First-principles data

compound & space group & method & result & experiment \\
\hline
Li$_4$Co$_2$OF$_7$ & Pc, #7 & r²SCAN+U & site-resolved magnetic moment (O) 0.38 Bohr magnetons & - \\
ZrTiCu$_2$ & P4/mmm, #123 & r²SCAN & site-resolved magnetic moment (Zr) 0.50 Bohr magnetons; site-resolved magnetic moment (Ti) 0.52 Bohr magnetons; site-resolved magnetic moment (Cu) 0.09 Bohr magnetons & - \\
UAc2Na3Se6 & C2/m & r²SCAN+rVV10 & site-resolved magnetic moment (U) 2.68 Bohr magnetons & - \\
ZrVFe & Imma, #74 & r²SCAN & site-resolved magnetic moment (Zr) -0.19 Bohr magnetons; site-resolved magnetic moment (V) -1.11 Bohr magnetons; site-resolved magnetic moment (Fe) 2.26 Bohr magnetons & - \\
Eu(ClO$_4$)$_3$ (europium perchlorate) & P6$_3$/m, #176 & r²SCAN & site-resolved magnetic moment (Eu) 6.08 Bohr magnetons & - \\
AgGaCr4Se8 & F-43m & r²SCAN & site-resolved magnetic moment (Ag) -0.04 Bohr magnetons; site-resolved magnetic moment (Ga) 0.03 Bohr magnetons; site-resolved magnetic moment (Cr) 2.92 Bohr magnetons & - \\
CeRuSi & P4/nmm, #129 & r²SCAN & site-resolved magnetic moment (Ce) 0.97 Bohr magnetons; site-resolved magnetic moment (Ru) -0.05 Bohr magnetons & - \\
KNpTiO$_5$ & C2/c, #15 & r²SCAN & site-resolved magnetic moment (Np) 1.78 Bohr magnetons & - \\
Fr$_3$KCd$_2$F$_9$ & P$\bar{3}$m1, #164 & r²SCAN & site-resolved magnetic moment (Cd) 0.11 Bohr magnetons & - \\
RbNaPuBr6 & P-31c & r²SCAN+U & site-resolved magnetic moment (Pu) 4.02 Bohr magnetons; site-resolved magnetic moment (Br) -0.04 Bohr magnetons & - \\
SrIn$_2$NpF$_8$ & Pmmm, #47 & r²SCAN & site-resolved magnetic moment (Np) 2.62 Bohr magnetons & - \\
BaMg$_3$Au & Pm$\bar{3}$m, #221 & r²SCAN & site-resolved magnetic moment (Ba) 0.21 Bohr magnetons; site-resolved magnetic moment (Au) 0.05 Bohr magnetons & - \\
Co$_2$TaAl & Fm$\bar{3}$m, #225 & r²SCAN & site-resolved magnetic moment (Co) 1.18 Bohr magnetons; site-resolved magnetic moment (Ta) -0.09 Bohr magnetons & ordered moment = 0.75 μB (for Co) \\
Ge2VI6 & C2/m & r²SCAN+U+rVV10 & site-resolved magnetic moment (V) 2.70 Bohr magnetons & - \\
CaFeRuB$_2$ & I$\bar{4}$m2, #119 & r²SCAN & site-resolved magnetic moment (Fe) 1.87 Bohr magnetons; site-resolved magnetic moment (Ru) 0.14 Bohr magnetons; site-resolved magnetic moment (B) -0.08 Bohr magnetons & - \\
Ca$_2$PtInO$_6$ & P2$_1$/c, #14 & r²SCAN & site-resolved magnetic moment (Pt) 0.28 Bohr magnetons & - \\